ordered CaAl0.5Ga0.5TaO5 (space group C2)
functional: HSE06
calculated E_g^dir: 5.483 eV

TiBr2I2 (space group Cmmm), +5.4% shear strain between [001] and [100]
functional: CAM-B3LYP
calculated E_g^dir: 4.015 eV

BaPb2SnTe4 (space group P4/mmm)
functional: DD-RSH-CAM
calculated E_g^dir: 0.970 eV

La4HF3Cl8 (space group Imm2)
functional: r2SCAN+rVV10
calculated E_g^dir: 4.388 eV

Cd2Pb3Sn3S8 (space group Pmm2), +0.5% uniaxial strain along [100]
functional: r2SCAN0
calculated E_g^dir: 0.880 eV

Ba2GaSbO6 (space group Fm-3m)
functional: LDA+U
calculated E_g^dir: 0.387 eV

Mg4Sn3Se5Te2 (space group R3m)
functional: SCAN
calculated E_g^dir: 0.795 eV

4H-SnS2 (space group P63mc), +3% biaxial strain in the (0001) plane
functional: LDA
calculated E_g^dir: 0.584 eV
experimental value: unstrained SnS2 (P-3m1): smallest direct gap = 2.88 eV (optical measurement)